{"compound": "Ba2LaAg5S6 (barium lanthanum silver sulfide)", "space_group": "C2/m", "method": "r²SCAN", "m_e* [m₀]": 0.72}
{"compound": "Na2Zn", "space_group": "I4/mcm", "method": "SevenNet-0 (machine-learned potential)", "min. optical phonon freq. at Γ (imag. as negative) [cm-1]": 73.26}
{"compound": "TiS", "space_group": "P-6m2", "system": "(11-20) surface, 9.8 Å film", "method": "LDA", "D(E) averaged from about 0.2 eV below to about 0.2 eV above E_F [states/eV per atom]": 0.920}
{"compound": "B2 CoAl", "space_group": "Pm-3m", "method": "r²SCAN", "maximum local moment m_max [μB]": 0.52, "absolute value of the spin polarization at E_F [%]": 0.0}
{"compound": "LuThB4 (lutetium thorium boride)", "space_group": "P6/mmm", "method": "r²SCAN", "ρ(300 K) [μΩ·cm]": 17}
{"compound": "wurtzite CuI", "method": "GGA-PBEsol", "hole effective mass (harmonic mean over directions) [m₀]": 0.441, "G_H [GPa]": 16.52, "E_Hill [GPa]": 44.52, "C11 [GPa]": 71.61, "C12 [GPa]": 39.79, "lab value": "CuI (γ, F-43m): hole mass = 1.4 m_e"}
{"compound": "Zn2GeSiN4", "space_group": "Pc", "method": "r2SCAN+rVV10", "elastic bulk modulus [GPa]": 204, "G [GPa]": 114, "Young's modulus [GPa]": 288}
{"compound": "GaAl3N2As2", "space_group": "P-4m2", "method": "PBE0@PBE", "theoretical E_gap [eV]": 2.0}
{"compound": "LiWO3 (lithium tungsten oxide)", "space_group": "R3c", "method": "r²SCAN", "minimum plasma energy over polarizations [eV]": 4.53, "solar-weighted absorptance of a planar surface [%]": 41, "luminous transmittance in daylight (200 nm film) [%]": 9, "R at 633 nm [%]": 62, "plasmonic FOM (−Re ε/Im ε) at 633 nm": 2.05, "absolute reflectance anisotropy between polarizations at 633 nm [points]": 25}
{"compound": "B1 HoP", "method": "r²SCAN", "remark": "4f moments left out", "net spin moment [μB per atom]": 0.0}
{"compound": "rock-salt CaS", "space_group": "Fm-3m", "method": "r²SCAN", "hole effective mass (harmonic mean over directions) [m₀]": 0.511}
{"compound": "α-SnO", "system": "isolated sheet, 2L", "method": "r2SCAN+D3(BJ)", "energy of cleavage [J/m²]": 0.5}
{"compound": "YB2C", "space_group": "R-3m", "method": "r²SCAN", "net spin moment [μB per atom]": 0.0}
{"compound": "In2BiBr", "space_group": "Imm2", "system": "+2.25% biaxial strain in the (001) plane", "method": "GGA-PBEsol", "longest Br bond length in the first coordination shell [Å]": 3.080, "relative change in the (001) interplanar spacing [%]": -2.286}
{"compound": "Cs3PSe4", "space_group": "Pnma", "method": "r2SCAN+rVV10", "V/N [Å3/atom]": 37}
{"compound": "ZrO2 (zirconium oxide)", "space_group": "P4_2/nmc", "system": "-0.75% isotropic strain within the (110) plane", "method": "GGA-PBE", "low-frequency dielectric constant": 72, "lab value": "unstrained ZrO2 (tetragonal, P42/nmc): static permittivity = 26 (ceramic, 298 K, at 100 kHz)"}
{"compound": "CsLiMoO4 (cesium lithium molybdenum oxide)", "space_group": "I-4", "method": "r2SCAN+rVV10", "highest Γ-point phonon frequency without LO–TO splitting [cm-1]": 945, "wavenumber of the most intense Raman band in the 120–400 cm⁻¹ region [cm-1]": 310, "dS/dΩ of the strongest Raman line within 120–400 cm⁻¹ [10⁻⁹ per cm and steradian]": 75.6, "Raman efficiency summed over all non-longitudinal modes between 120 and 400 cm⁻¹ [10⁻⁹ per cm and steradian]": 155.2, "integrated intensity of the strongest Raman peak between 120 and 400 cm⁻¹ relative to the whole spectrum [%]": 26, "lab value": "CsLiMoO4 (F-43m): highest zone-centre phonon = 925 cm⁻¹ (single crystal, stimulated Raman scattering)"}
{"compound": "Ce3O2N2Te", "space_group": "P-4m2", "method": "r²SCAN", "V/N [Å3/atom]": 18}
{"compound": "calcium ferrite-type NaCrTiO4", "method": "r2SCAN+U", "maximum local moment m_max [μB]": 2.39, "saturation magnetic polarisation J_s [T]": 0.00, "E(lowest non-FM order) − E(FM) [meV per magnetic atom]": -1}
{"compound": "GdInI (gadolinium indium iodide)", "space_group": "P-3m1", "method": "r2SCAN+rVV10", "V/N [Å3/atom]": 33}
{"compound": "LaNiO3 (lanthanum nickel oxide)", "space_group": "R-3c", "method": "r2SCAN+U", "maximum local moment m_max [μB]": 1.22, "saturation magnetic polarisation J_s [T]": 0.20, "absolute value of the spin polarization at E_F [%]": 100}
{"compound": "CsNiO2 (cesium nickel oxide)", "space_group": "Cmcm", "method": "r²SCAN", "V/N [Å3/atom]": 21}
{"compound": "wurtzite CdS", "space_group": "P6_3mc", "method": "GGA-PBEsol", "C33 [GPa]": 95.47, "C44 [GPa]": 15.03, "Voigt-Reuss-Hill Poisson ratio ν_VRH": 0.371, "polycrystalline longitudinal elastic wave velocity v_l [km s⁻¹]": 4.186, "isotropic aggregate V_S [km s⁻¹]": 1.893, "Debye characteristic temperature from elastic data [K]": 217.9, "lab value": "C33 = 93.8 GPa (hexagonal, single crystal, constant electric field), C44 = 14.87 GPa (hexagonal, single crystal, 298 K), Poisson's ratio = 0.38 (hexagonal, polycrystal, 293 K), longitudinal speed of sound = 4.25 km/s (single crystal, low temperature, resonant Brillouin scattering), transverse speed of sound = 1.84 km/s (wurtzite), Debye temperature = 219 K (wurtzite, 0 K)"}
{"compound": "La3Ti2N5I2", "space_group": "Cmmm", "method": "r2SCANh", "ΔH_f [eV per atom]": -1.9}
{"compound": "VFeNi6", "space_group": "Fm-3m", "method": "r2SCAN+rVV10", "crystallographic density D_x [g/cm^3]": 8.84, "energy above the convex hull of competing phases [meV per atom]": 61, "cohesion energy [eV per atom]": 5.03, "D(E_F) [per eV per atom]": 0.73}
{"compound": "Zn17V6O32", "space_group": "P-1", "method": "r²SCAN", "ΔH_f [eV per atom]": -1.9}
{"compound": "WMoB2", "space_group": "Amm2", "method": "GGA-PBEsol", "electron-phonon-coupling-weighted log-average phonon energy [meV]": 26.8, "intrinsic London penetration depth [nm]": 36, "intrinsic coherence length ξ_0 [nm]": 123, "superconducting gap anisotropy on the Fermi surface [%]": 52, "product λ⟨ω²⟩ of EPC constant and mean square phonon frequency [meV²]": 841}
{"compound": "intermetallic Mg2RuSn", "space_group": "F-43m", "method": "r²SCAN", "V/N [Å3/atom]": 17}
{"compound": "MgZnO2 (magnesium zinc oxide)", "space_group": "P-6m2", "system": "uniaxially strained by +2% along [1-100]", "method": "rigid-ion Morse (force field)", "ΔE vs. the undeformed cell [meV per atom]": 0.855, "uniaxial stress (tension positive) [GPa]": 1.319}
{"compound": "L12 ScGa3", "space_group": "Pm-3m", "system": "-2.25% biaxial strain in the (111) plane, other dimensions held", "method": "r²SCAN", "min. optical phonon freq. at Γ (imag. as negative) [cm-1]": 134.9}
{"compound": "2H-WSSe", "method": "LDA", "theoretical E_g^dir [eV]": 1.765, "lab value": "WSSe (alloy, P63/mmc): optical gap = 1.77 eV (1 layer, micro-photoluminescence peak)"}
{"compound": "ZrTiO4 (zirconium titanium oxide)", "space_group": "P2/c", "system": "(0 1 0) face, slab thickness = 11.0 Å", "method": "GGA-PBEsol", "theoretical E_gap [eV]": 2.8, "lab value": "bulk ZrTiO4 (alloy, Pbcn): band gap = 3.65 eV (diffuse reflectance at room temperature)"}